Calculated properties

## Ba2PtSi (#160)
PET-OMAD-S (machine-learned potential) results
elastic tensor component C11: 59.47 GPa
elastic tensor component C12: 18.25 GPa
elastic tensor component C13: 0.06 GPa
elastic tensor component C33: 0.01 GPa
elastic tensor component C44: -0.01 GPa

## tetragonal SiS2 (#122)
PET-OMAD-S (machine-learned potential) results
remark: without LO-TO splitting
top zone-centre optical mode: 538 cm⁻¹
measured: SiS2 (bulk chain structure of edge-sharing tetrahedra, Ibam): highest zone-centre phonon 630 cm⁻¹ (Raman)

## Y2RuSi (#38)
DFT-HSE06 results
E_form: -0.73 eV atom⁻¹

## BaSnS2 (#6)
r2SCAN+rVV10 results
electron effective mass m* along a direction tilted 6° from the reciprocal axis a*: 0.22 m_0
electron effective mass along [010]: 0.33 m_0
electron effective mass m_e* at 6° from c: 0.96 m_0

## In2S3 (Imm2)
r2SCAN+rVV10 and r2SCAN results
dominant Raman mode frequency: 208 cm⁻¹
Raman peak area percent (strongest line): 63
absolute Raman scattering efficiency of the strongest line: 3000 ×10⁻⁹ per cm per sr
Raman efficiency summed over all modes: 4700 ×10⁻⁹ per cm per sr
mean optical dielectric constant: 5.61
measured: In2S3 (β, I41/amd): electronic permittivity 6.5 (300 K, n-type)

## NaTl3VCl6 (R-3m)
r2SCAN+U+rVV10 results
mean atoms-in-molecules (AIM) basin volume for Na: 8.8 Å3
mean atoms-in-molecules (AIM) basin volume for Tl: 34.0 Å3
mean atoms-in-molecules (AIM) basin volume for V: 11.3 Å3
mean atoms-in-molecules (AIM) basin volume for Cl: 31.8 Å3

## Ba2TiSe3S (#71)
HSE06 + SOC results
undoped electrical conductivity over relaxation time along the a axis at 300 K: 0.0036 ×10¹⁸ per Ω m s
undoped electrical conductivity over relaxation time along the a axis at 600 K: 0.37 ×10¹⁸ per Ω m s
undoped electrical conductivity over relaxation time along the a axis at 900 K: 2.1 ×10¹⁸ per Ω m s
undoped electrical conductivity over relaxation time along the b axis at 300 K: 0.0032 ×10¹⁸ per Ω m s
undoped electrical conductivity over relaxation time along the b axis at 600 K: 0.33 ×10¹⁸ per Ω m s
undoped electrical conductivity over relaxation time along the b axis at 900 K: 1.9 ×10¹⁸ per Ω m s

## CuIn3P2S2 (#115)
DFT-HSE06 results
effective mass of electrons: 0.11 m_0